Calculated properties

## BaYPdSe3 (Pnma, #62)
r2SCAN+rVV10 results
plasma frequency: 1.56 eV
RMS Fermi velocity: 3.59 ×10⁵ m/s
figure of merit ρ0λ: 72.9 ×10⁻¹⁶ Ω m²
minimum plasma energy ħω_p: 0.14 eV
maximum Drude plasma frequency: 2.68 eV
electrical resistivity times electron mean free path (ρ·λ) for transport along the best axis: 24.8 ×10⁻¹⁶ Ω m²

## AlTi4N3 (P6_3/mmc, #194)
r2SCAN results
square root of the c-axis mean-square displacement (MSD) of Al at 298 K: 0.060 Å
rms displacement of Al perpendicular to c at 298 K: 0.083 Å
square root of the c-axis mean-square displacement (MSD) of Ti at 298 K: 0.052 Å
rms displacement of Ti perpendicular to c at 298 K: 0.053 Å
square root of the c-axis mean-square displacement (MSD) of N at 298 K: 0.058 Å
rms displacement of N perpendicular to c at 298 K: 0.056 Å

## NaBi2FeO6 (R3, #146)
r2SCAN+U results
theoretical E_gap: 0.97 eV

## Ga2SeTe2 (R-3m, #166)
rVV10 results
bulk modulus B: 42 GPa
measured: Ga2SeTe2 (defect zincblende, semi-periodic 2D vacancy structures, F-43m): bulk modulus 40.5 GPa (powder, 300 K, high-pressure X-ray diffraction in diamond anvil cell)